DFT results

Calculations on GaPtCa (Pnma, orthorhombic) (spin-unpolarized) with DFT (r2SCAN) yield a mean atomic volume of 19.8 Å^3/atom. In the lab, GaPtCa (Pnma) shows a volume of 20.14 Å³/atom (diffraction).
Calculations on a LaZn5/3C-SiC (110) stack with r2SCAN with HSE06 band edges (remark: this method failed its lab check) yield an electron barrier height of 0.72 eV and a hole barrier height of 1.51 eV.
With DFT (r2SCAN), we obtain for Pt3AuSn8 (R-3) (at 4.5 GPa) a N(E) within ~0.4 eV of EF of 0.460 states/eV per atom.
Calculations on Hg4SSe2Te (P2/m) with PET-MAD-S 1.6 (machine-learned potential) (remark: without LO-TO splitting) yield a highest phonon wavenumber at q = 0 (without LO–TO splitting) of 172 cm^-1.